DFT results

Q: What does WC give for CaH2GeO4 (space group I-42d)?
A: The hole mass (harmonic mean over directions) is 2.563 m_e.

Q: What does BLYP give for NaNbO2S (space group P4/mmm) (under 20 GPa pressure)?
A: The hole mass (harmonic mean over directions) is 0.199 m_e.

Task: estimate the r²SCAN+rVV10 result for Ba3Mn2O8 (space group R-3m) (+1.5% uniaxial strain along [0001]) (remark: doubtful).
Answer: hole mass (harmonic mean over directions) 4.416 m_e

Q: What does LDA give for NaInO2 (space group R-3m) (+0.5% uniaxial strain along [0001]) (remark: doubtful)?
A: The hole mass (harmonic mean over directions) is 1.393 m_e.

Task: estimate the LDA result for ceria (cerium(IV) oxide) (space group Fm-3m) (under biaxial strain of +0.75% in the (001) plane) (remark: doubtful).
Answer: hole mass (harmonic mean over directions) 1.394 m_e

Q: What does PBE give for Sc4InN5 (space group I4/mmm) (remark: doubtful: the gap is so narrow that the bands may be inverted)?
A: The hole mass (harmonic mean over directions) is 0.371 m_e.

Q: What does PBE+D3 give for CdMg2N2 (space group P-3m1) (remark: doubtful: the gap is so narrow that the bands may be inverted)?
A: The hole mass (harmonic mean over directions) is 1.032 m_e.

Q: What does optB88-vdW give for Sr3CaZn2N4 (space group Amm2) (remark: doubtful)?
A: The hole mass (harmonic mean over directions) is 0.796 m_e.

Q: What does PW91 give for AlVO4 (space group I-4m2) (+0.5% biaxial strain in the (100) plane)?
A: The hole mass (harmonic mean over directions) is 1.957 m_e, the energy relative to the unstrained cell is 0.522 meV/atom and the mean in-plane stress, positive in tension is 1.586 GPa.

As measured, unstrained TiCoSb (half-Heusler C1b, F-43m) has a hole mass of 0.59 m_e (single crystal, light holes, ARPES).
Q: What does LDA give for half-Heusler titanium cobalt antimonide (space group F-43m) (under biaxial strain of +2.4% in the (001) plane)?
A: The hole mass (harmonic mean over directions) is 0.745 m_e.

In experiments on WSe2 (1H monolayer, P63/mmc), the hole mass is 0.42 m_e (monolayer, doped, scanning SET compressibility).
Q: What does PBE+D3(BJ) give for 2H-tungsten(IV) selenide (under biaxial strain of -0.5% in the (0001) plane)?
A: The hole mass (harmonic mean over directions) is 0.854 m_e, the energy relative to the unstrained cell is 0.775 meV/atom and the mean in-plane stress, positive in tension is -1.189 GPa.

Task: estimate the PBEsol result for perovskite potassium zinc trifluoride (space group Pm-3m) (remark: doubtful).
Answer: hole mass (harmonic mean over directions) 1.137 m_e

Task: estimate the PBEsol result for GaAl3SbAs3 (space group Pm) (remark: doubtful: the gap is so narrow that the bands may be inverted).
Answer: hole mass (harmonic mean over directions) 0.174 m_e

Task: estimate the LDA result for hexagonal tripotassium antimonide (remark: doubtful).
Answer: hole mass (harmonic mean over directions) 1.270 m_e

Q: What does PBE+D4 give for In2Al5P2Sb5 (space group Cm)?
A: The hole mass (harmonic mean over directions) is 0.265 m_e.

Q: What does PBEsol give for K4InTaCl12 (space group R-3m) (remark: doubtful)?
A: The hole mass (harmonic mean over directions) is 1.606 m_e.

Task: estimate the PBE result for HfSnO4 (space group P-42_1m).
Answer: hole mass (harmonic mean over directions) 1.767 m_e

Q: What does PW91 give for Zn2SnSiO6 (space group R3) (biaxially strained by +2.4% in the (0001) plane, cell otherwise fixed)?
A: The hole mass (harmonic mean over directions) is 2.992 m_e.

Task: estimate the PBEsol result for antiperovskite K3BrO.
Answer: hole mass (harmonic mean over directions) 1.166 m_e

Task: estimate the LDA result for aluminium arsenide (AlAs).
Answer: hole mass (harmonic mean over directions) 0.240 m_e

Q: What does PBE give for tetragonal lead titanium oxide (space group P4mm) (remark: doubtful: it relaxed to a cell whose proportions differ from the given one's by over 8%)?
A: The hole mass (harmonic mean over directions) is 0.594 m_e.

As measured, unstrained SnO2 (P42/mnm) has a shear modulus of 101.7 GPa, a Young's modulus of 236 GPa (298 K) and a C12 of 177.2 GPa (single crystal). As measured, unstrained SnO2 (cassiterite (rutile structure), P42/mnm) has a C11 of 261.7 GPa (298 K).
Task: estimate the PBEsol result for rutile SnO2 (space group P42/mnm) (-2.4% biaxial strain in the (001) plane).
Answer: hole mass (harmonic mean over directions) 1.370 m_e, shear modulus (Hill average) 85.63 GPa, Young's modulus (Hill average) 227.4 GPa, elastic constant C11 254.3 GPa and elastic constant C12 206.0 GPa

Task: estimate the LDA result for monoclinic ZrO2 (space group P21/c) (at 12 GPa) (remark: doubtful).
Answer: hole mass (harmonic mean over directions) 1.450 m_e

Q: What does PBE+D3(BJ) give for Mg2GeSiO6 (space group Cc) (+1.5% shear strain between [100] and [010])?
A: The hole mass (harmonic mean over directions) is 3.836 m_e.